Calculated properties

Formula & Space group & Method & Bulk modulus B0 [GPa] & measured \\
\hline
InAl2P2As & No. 156 & PBEsol & 75 & - \\
Zr6Sb2N & No. 12 & r²SCAN & 129 & - \\
CsGeS3 & No. 2 & PET-OMat-S (machine-learned potential) & 17 & - \\
HfZrFe2 & No. 225 & r²SCAN & 139 & - \\
Fe2CuAl2 & No. 139 & r²SCAN & 142 & - \\
Ir & No. 194 & r²SCAN & 378 & Ir (phase not stated): bulk modulus = 355 GPa (298 K, isothermal) \\
TaMoSi & No. 189 & r²SCAN & 244 & - \\
YGaSe3 & P3m1 & rev-vdW-DF2 & 34 & - \\
LaY2Sb2 & No. 127 & r2SCAN+rVV10 & 63 & - \\
hcp Cd & P63/mmc & r2SCAN+rVV10 & 55 & bulk modulus = 45 GPa \\
Ga4As3P & Cm & PET-OMAD-S (machine-learned potential) & 67 & - \\
Cd4HgS3Se2 & No. 44 & Stillinger-Weber (force field) & 59 & - \\
SrMgO2 & No. 123 & rigid-ion Morse (force field) & 96 & - \\
CaMgSb2 & No. 62 & r²SCAN & 38 & - \\
Co3CuSb12 & No. 148 & r²SCAN & 83 & - \\
CaB6 & No. 221 & r2SCAN+D3 & 158 & bulk modulus = 170 GPa (powder, synchrotron XRD in a diamond anvil cell at room temperature) \\